DFT results

Compound & Space group & Case & Theory & Sommerfeld coefficient [mJ/(mol K²)] & experimental value \\
\hline
LaRhPF & P4/nmm & - & PBEsol+DMFT & 4.244 & - \\
L12 TiAl$_3$ & Pm$\bar{3}$m & - & PBEsol+DMFT & 6.072 & - \\
AlRhNiZn & Imm2 & - & PBEsol+DMFT & 5.384 & - \\
VB$_2$ & P6$_3$/mmc & - & PBEsol+DMFT & 1.464 & VB2 (P6/mmm): Sommerfeld coefficient = 3.99 mJ/(mol K²) (from the heat capacity, on a strongly textured, nearly single-crystalline sample) \\
TaCo4Si5 & P4/mmm & - & PBEsol+DMFT & 19.41 & - \\
RhNiP (100) & P4/nmm & 3.5-Å-thick slab & PBEsol+DMFT & 2.532 & - \\
Ta$_4$Nb$_3$ & P6/mmm & - & PBEsol+DMFT & 18.151 & - \\
ZrTiNi$_2$Ge$_4$ & P4mm & pressure: 10 GPa & PBEsol+DMFT & 13.088 & - \\